{"compound": "Ag3 Ba1 Sn1", "space_group": "I4mm, No. 107", "method": "r2SCAN", "nearest neighbours (Ag–Sn) [Å]": 2.75, "nearest neighbours (Ba–Ag) [Å]": 3.56}
{"compound": "film of TiC(100) on Ba2Nb5O9(001)", "method": "r2SCAN+rVV10", "work of separation [J/m²]": 2.65, "shortest distance across [Å]": 2.14, "contact potential [eV]": 1.50}
{"compound": "MnFe3Co3Pt", "space_group": "Pmm2", "method": "BEEF-vdW", "volume [Å³/atom]": 12.4}
{"compound": "Cr2 Ta1", "space_group": "Fd-3m, No. 227", "system": "+1.5% biaxial strain in the (111) plane", "method": "r2SCAN", "lowest optical phonon at the zone centre (negative if imaginary) [cm⁻¹]": 148.6}
{"compound": "amorphous Ta50Ti35Pb15 oxide", "method": "r2SCAN+rVV10", "remark": "a learned potential made the glass; this method failed its lab check; its conductivities tend to be low", "Allen-Feldman thermal conductivity (100 K) [W/(m K)]": 0.334, "Allen-Feldman thermal conductivity (150 K) [W/(m K)]": 0.465, "Allen-Feldman thermal conductivity (200 K) [W/(m K)]": 0.561, "Allen-Feldman thermal conductivity (250 K) [W/(m K)]": 0.632, "Allen-Feldman thermal conductivity (400 K) [W/(m K)]": 0.751, "Allen-Feldman thermal conductivity (500 K) [W/(m K)]": 0.790}
{"compound": "magnesium orthogermanate (Mg2GeO4)", "space_group": "Fd-3m, No. 227", "method": "r2SCAN", "strongest Raman line [cm-1]": 771, "strongest Raman line percent of area": 62, "strongest Raman line efficiency [×10⁻⁹ per cm per sr]": 97, "total Raman efficiency [×10⁻⁹ per cm per sr]": 160, "mean electronic permittivity": 3.17}
{"compound": "La2 Mo1 O6", "space_group": "I41/acd, No. 142", "method": "HSE06", "remark": "doubtful: it includes the strain energy of another functional's geometry", "formation energy [eV/atom]": -3.00}
{"compound": "Hf1 K2 O6 Ru1", "space_group": "Fm-3m, No. 225", "method": "PBEsol", "remark": "doubtful", "formation energy [eV/atom]": -2.06}
{"compound": "Al3 As6 Ga1 In2", "space_group": "P-4m2, No. 115", "method": "r2SCAN", "calculated smallest direct gap [eV]": 1.277}
{"compound": "amorphous Mo52W33B15", "method": "r2SCAN", "remark": "a learned potential made the glass", "Kubo-Greenwood resistivity at 300 K [μΩ cm]": 134}
{"compound": "Sc2 Si4 Ti3", "space_group": "P21/c, No. 14", "method": "r2SCAN", "mean Bader basin volume (Sc) [Å³]": 11.3, "mean Bader basin volume (Ti) [Å³]": 11.1, "mean Bader basin volume (Si) [Å³]": 23.0}
{"compound": "C20H24N2O14Rb2", "space_group": "P-1", "system": "(1-11) surface, ending in H (out of HO2) over half a plane of H, HO, HO, 2 O (out of HO2) and H, from the bulk band edges", "method": "HSE06", "surface electron affinity [eV]": 3.44}
{"compound": "infinite-layer SrFeO2", "method": "HSE06", "sizes of the largest moments within atomic spheres (Fe) [μB]": 3.42, "lab value": "ordered moment 3.6 μB (for Fe, at 10 K, by neutron diffraction, on a powder)"}
{"compound": "K1 P1 Pd1 S4", "space_group": "P42/mnm, No. 136", "method": "r2SCAN+rVV10", "electrons per atom (filled shells, K 3p)": 6.0, "band centre from the valence band top (filled shells, K 3p) [eV]": -13.04, "electrons per atom (filled shells, Pd 4d)": 8.9, "band centre from the valence band top (filled shells, Pd 4d) [eV]": -2.01, "electrons per atom (filled shells, P 3p)": 2.8, "electrons per atom (filled shells, S 3p)": 4.6}
{"compound": "Ge4 Ir2 La1 Y1", "space_group": "Immm, No. 71", "method": "r2SCAN", "electrons per atom (filled shells, La 5d)": 2.1, "band centre from the Fermi level (filled shells, La 5d) [eV]": -2.51, "electrons per atom (filled shells, La 4f)": 0.2, "band centre from the Fermi level (filled shells, La 4f) [eV]": -1.88, "electrons per atom (filled shells, Y 4d)": 2.2, "band centre from the Fermi level (filled shells, Y 4d) [eV]": -2.99}
{"compound": "In3Se4", "space_group": "R-3m", "system": "pH: 7", "method": "a Pourbaix diagram (r2SCAN+rVV10, with tabulated energies of ions and oxides)", "driving force to decompose in water at pH 7 and 1.23 V [eV per atom]": 3.20, "share of its atoms other than O and H that dissolve or leave as gas at pH 7 and 1.23 V [%]": 57, "volume of the solids with oxygen that it turns into at pH 7 and 1.23 V, over its own": 1.1}
{"compound": "Al1 C1 Ti3", "space_group": "Cmcm, No. 63", "method": "r2SCAN", "plasma frequency [eV]": 3.64, "rms Fermi velocity [×10⁵ m/s]": 3.27, "resistivity times mean free path [×10⁻¹⁶ Ω m²]": 13.0, "lowest plasma frequency [eV]": 1.91, "highest plasma frequency [eV]": 5.07, "resistivity times mean free path along best axis [×10⁻¹⁶ Ω m²]": 7.05}
{"compound": "Al2 Rh1 Zr6", "space_group": "P-62m, No. 189", "system": "point defect Si_Al, 1 in 6", "method": "r2SCAN", "lattice constant a [Å]": 7.964, "lattice constant c [Å]": 3.369, "mean distance from the doped site to its 11 nearest neighbours [Å]": 3.010, "change in volume per atom [%]": -0.683}
{"compound": "Ag1 Au3 Ca2", "space_group": "Cm, No. 8", "method": "r2SCAN", "plasma frequency [eV]": 4.85, "rms Fermi velocity [×10⁵ m/s]": 8.15, "resistivity times mean free path [×10⁻¹⁶ Ω m²]": 17.9, "lowest plasma frequency [eV]": 4.33, "highest plasma frequency [eV]": 5.45, "resistivity times mean free path along best axis [×10⁻¹⁶ Ω m²]": 14.0}
{"compound": "Ge6 In1 Se8", "space_group": "R-3, No. 148", "method": "r2SCAN+rVV10", "width of hyperbolic range [eV]": 0.25, "mean interband ε2 from 800 to 2500 nm": 2.9}
{"compound": "Ir1 Ni1 O6 Sb1", "space_group": "P42nm, No. 102", "method": "r2SCAN+U", "quadrupole coupling size (Sb) [MHz]": 111, "highest NQR line (Sb) [MHz]": 32.8}
{"compound": "potassium calcium bromide (KCaBr3)", "space_group": "Pnma, No. 62", "method": "r2SCAN+rVV10", "vibrational free energy (50 K) [meV/atom]": 18, "vibrational free energy (100 K) [meV/atom]": 10, "vibrational free energy (200 K) [meV/atom]": -20, "vibrational free energy (298 K) [meV/atom]": -62, "vibrational free energy (600 K) [meV/atom]": -234, "vibrational free energy (1000 K) [meV/atom]": -523}
{"compound": "film of PtSe2(0001) on BaO(100)", "method": "r2SCAN+rVV10", "shortest distance across [Å]": 3.42, "interface dipole [eV]": 1.70}
{"compound": "Rh1 Ru3 Sn8", "space_group": "P422, No. 89", "system": "+1% biaxial strain in the (100) plane", "method": "mTASK", "density of states within about 0.4 eV of the Fermi level [states/eV per atom]": 0.477}